MnFeAl2 (Pmmm) was studied in r2SCAN meta-GGA, where its atomic volume equals 13 Å3/atom.
hexagonal sodium metaborate (NaBO2) (P6_3/m, hexagonal) was studied in r2SCAN meta-GGA, where its atomic volume equals 13 Å3/atom. When NaBO2 (R-3c) is measured, the volume is 11.08 Å³/atom (diffraction).
triclinic KBrCl4 (P-1, triclinic) was studied in r2SCAN meta-GGA, where its atomic volume equals 31 Å3/atom.
Within r²SCANh, orthorhombic YAc2O4(N3) (Cmmm, orthorhombic) is found to have an atomic volume of 17 Å3/atom.
Within r2SCAN meta-GGA, orthorhombic lanthanum dicarbide (LaC2) (Cmcm, orthorhombic) is found to have an atomic volume of 15 Å3/atom. Experiment gives LaC2 (I4/mmm) a volume of 16.95 Å³/atom (diffraction).
Cs3Rb(O2)2 (C2) was studied in r2SCAN meta-GGA, where its atomic volume equals 25 Å3/atom.
orthorhombic CoFeO2 (Aem2, orthorhombic) was studied in r2SCAN meta-GGA, where its atomic volume equals 12 Å3/atom.
Within GGA-PBE, hexagonal PuSc2B2 (P-6m2, hexagonal) is found to have an atomic volume of 16 Å3/atom.
Nowotny–Juza LiMgAs was studied in GGA-PBEsol, where its atomic volume equals 20 Å3/atom.
Within r²SCAN+U+rVV10, orthorhombic W2Br3Cl3 (Amm2, orthorhombic) is found to have an atomic volume of 28 Å3/atom.
Within GGA-PBE, trigonal Hf2TaC2N (P-3m1, trigonal) is found to have an atomic volume of 12 Å3/atom.
Within PET-OMAD-S (machine-learned potential), rhodium metal (Rh) (20 GPa) is found to have an atomic volume of 13 Å3/atom. In experiments on Rh (Fm-3m) at ambient pressure, the volume is 13.75 Å³/atom (diffraction).